DFT results

Task: estimate the r2SCAN+rVV10 result for Pt(111) on Si2N2O(110) (sinoite structure) (remark: this method failed its lab check).
Answer: work of separation 1.94 J/m², work of adhesion (at most twice the metal's surface energy) 1.94 J/m² and contact angle 94 degrees

Task: estimate the DFT (r2SCAN) result for orthorhombic Sc2Ni3Zn4 (Fmmm).
Answer: nearest neighbours (Ni–Ni) 2.43 Å, nearest neighbours (Ni–Zn) 2.49 Å and nearest neighbours (Sc–Ni) 2.83 Å

Q: What does DFT (r2SCAN) give for trigonal La2PdAu3Sn2 (P3m1)?
A: The field gradient Vzz (Pd) is 3.11 ×10²¹ V/m², the field gradient's asymmetry (Pd) is 0.00, the quadrupole coupling size (Pd) is 49.7 MHz and the highest NQR line (Pd) is 14.9 MHz.

In the lab, GeS (orthorhombic, Pnma) shows a formation enthalpy of -69 kJ/mol, or -0.358 eV/atom.
Q: What does rev-vdW-DF2 give for GeS (P21/m)?
A: The formation energy is -0.4 eV/atom.

Task: estimate the DFT (r2SCAN) result for Y6Ag5Sn (Immm).
Answer: bulk modulus 71 GPa

Q: What does a learned potential give for amorphous Ga15Ge17S68 (at.%)?
A: The density is 2.736 g/cm³, the number density is 36.934 atoms/nm³ and the mean coordination is 2.712.

Q: What does r2SCAN+U give for triclinic Ca2Mo3O8 (P-1)?
A: The elastic constant (C11) is 200 GPa, the elastic constant (C12) is 88.3 GPa, the elastic constant (C13) is 84.1 GPa, the elastic constant (C22) is 247 GPa, the elastic constant (C23) is 81.8 GPa and the elastic constant (C33) is 181 GPa.

Q: What does DFT (r2SCAN) give for the (10-10) hexagonal SmMn6Sn4Ge2 surface (P6/mmm)?
A: The surface energy is 1.0 J/m2.

Task: estimate the DFT (r2SCAN) result for tetragonal NaLi2PS4 (I-42m).
Answer: formation energy -1.1 eV/atom

Task: estimate the r2SCAN + SOC result for free holes in cubic CrGa4 (Im-3m) (remark: The undoped crystal's own electrons and holes change the coefficient by 10 μV/K or more up to 10²¹ per cm³ at 300 K, up to 10²¹ at 600 K and up to 10²¹ at 900 K, and the second set's often at heavier doping and lower temperature too. Those values hang on the overlap, and on giving electrons and holes the same relaxation time. HSE06 gives these bands no gap).
Answer: Seebeck coefficient at 300 K (doping 1e+18 per cm³) 19 μV/K, Seebeck coefficient at 300 K (doping 1e+19 per cm³) 19 μV/K, Seebeck coefficient at 300 K (doping 1e+20 per cm³) 22 μV/K and Seebeck coefficient at 300 K (doping 1e+21 per cm³) 32 μV/K

Task: estimate the DFT (r2SCAN) result for LaRhGa4Ge2 (P4/mmm).
Answer: unscreened plasma energy of free electrons 3.84 eV, least unscreened plasma energy over polarisations 3.57 eV, lowest plasmon 15.14 eV, plasmonic quality −ε1/ε2 at 633 nm 0.06, sunlight absorbed by an opaque piece 38 % and daylight through a 10 nm film 21 %

Task: estimate the DFT (r2SCAN) result for monoclinic RhAu2Ga8 (C2/m).
Answer: mean Bader basin volume (Rh) 19.5 Å³, mean Bader basin volume (Au) 23.1 Å³ and mean Bader basin volume (Ga) 15.9 Å³

Q: What does DFT (r2SCAN) give for the (101) surface of Ag2AlBO4 (I-4) (ending in BO over O, from the bulk band edges)?
A: The surface electron affinity is 5.7 eV.

Q: What does hybrid DFT (HSE06) give for Mg replacing Sm in Sm(SeO3)Cl (Pnma, orthorhombic) (remark: further charges may be stable; 4f levels left out)?
A: The transition level above valence band (0/-1) is 0.81 eV and the transition level below conduction band (0/-1) is 5.23 eV.

Q: What does DFT (r2SCAN) give for tetragonal Pr2MgGe2 (P4/mbm)?
A: The formation energy is -0.8 eV/atom.

Q: What does r2SCAN with HSE06 band edges give for Cl on O's site in YScO3 (Ibca) (site 16f at 0.12 0.11 0.16)?
A: The unpaired electrons (charge +1) is 0.00, the unpaired electrons (charge 0) is 1 and the unpaired electrons (charge -1) is 0.00.

Q: What does r2SCAN+rVV10 give for orthorhombic SrBi2Ta2O9(100) grown on cubic GaAs(100)?
A: The shortest distance across is 1.89 Å and the interface dipole is 0.266 eV.

Q: What does DFT (r2SCAN) give for orthorhombic NbO2F (Imma)?
A: The formation energy is -3.0 eV/atom.

Q: What does DFT (r2SCAN) give for orthorhombic ZrCrGe (Pnma)?
A: The net magnetic moment is 0.0 μB/atom.

Task: estimate the DFT (r2SCAN) result for Sc2MgPt4Ga (P4/mmm).
Answer: width of hyperbolic range 0.00 eV and mean interband ε2 from 800 to 2500 nm 32

Task: estimate the evGW0@r2SCAN result for tetragonal InScN2 (I-42d).
Answer: calculated smallest direct gap 3.164 eV

Q: What does r2SCAN+rVV10 give for monoclinic PdSiTe4 (C2/m)?
A: The permittivity at 633 nm (ε1) is 0.33 and the permittivity at 633 nm (ε2) is 26.

Q: What does DFT (r2SCAN) give for Mg3Rh4Bi (R-3m)?
A: The permittivity at 633 nm (ε1) is -0.59 and the permittivity at 633 nm (ε2) is 20.

Q: What does DFT (r2SCAN) give for tetragonal SrMgAu (P4/nmm)?
A: The field gradient Vzz (Sr) is 1.46 ×10²¹ V/m², the field gradient's asymmetry (Sr) is 0.00, the quadrupole coupling size (Sr) is 10.7 MHz, the highest NQR line (Sr) is 1.79 MHz, the field gradient Vzz (Mg) is 0.16 ×10²¹ V/m² and the field gradient's asymmetry (Mg) is 0.00.

Q: What does HISS+SOC give for Sr2Cu3O5 (Cmmm)?
A: The calculated band gap is 0.0 eV.

Q: What does r2SCAN+rVV10 with HSE06 band edges give for a vacancy on the Nb sublattice (VNb) in orthorhombic LiNb6Cl19 (Pmma) (crystallographic position 4j, x/a = 0.19, y/b = 0.5, z/c = 0.28) (remark: further charges may be stable)?
A: The zero phonon line (hole capture at charge -1) is 1.09 eV, the relaxation energy (hole capture at charge -1) is 0.13 eV, the mean phonon energy (hole capture at charge -1) is 33 meV, the lower bound on the Huang Rhys factor (hole capture at charge -1) is 4.1, the classical barrier to nonradiative capture (hole capture at charge -1) is 1.70 eV and the emission peak if radiative (hole capture at charge -1) is 0.96 eV.

Q: What does HISS give for trigonal FrRbAg2Te2 (P-3m1)?
A: The lowest optical phonon at the zone centre (negative if imaginary) is 34.13 cm⁻¹.

When BaFeO3 (Pm-3m) is measured, the saturation moment per atom is 0.7 μB (cubic perovskite, powder, in a saturating field, magnetisation).
Task: estimate the r2SCAN+U result for cubic perovskite BaFeO3.
Answer: net magnetic moment 0.8 μB/atom

Task: estimate the r2SCAN+U result for Mg30CoCrO32 (P4/mmm).
Answer: field gradient Vzz (Co) 4.02 ×10²¹ V/m², field gradient's asymmetry (Co) 0.00, quadrupole coupling size (Co) 40.8 MHz, highest NQR line (Co) 8.75 MHz, field gradient Vzz (Cr) -4.58 ×10²¹ V/m² and field gradient's asymmetry (Cr) 0.00

Q: What does r2SCAN+rVV10 give for triclinic C15H8FNO2 (P-1)?
A: The electron mass (at 17° from b) is 2.2 m_e, the electron mass (at 16° from the normal to the bc plane) is 5.2 m_e and the electron mass (at 10° from the normal to the ab plane) is 17 m_e.

Q: What does MACE-MPA-0+D3(BJ) (machine-learned potential) give for monoclinic InGa3AlAs2Sb3 (Cm)?
A: The longitudinal speed of sound in a polycrystal is 4.106 km/s, the transverse speed of sound in a polycrystal is 2.162 km/s and the elastic Debye temperature is 239.3 K.

Q: What does DFT (r2SCAN) give for the (10-11) surface of K8Na3Tl13 (R-3m) (ending in half a plane of Na over 2 K)?
A: The work function is 2.0 eV.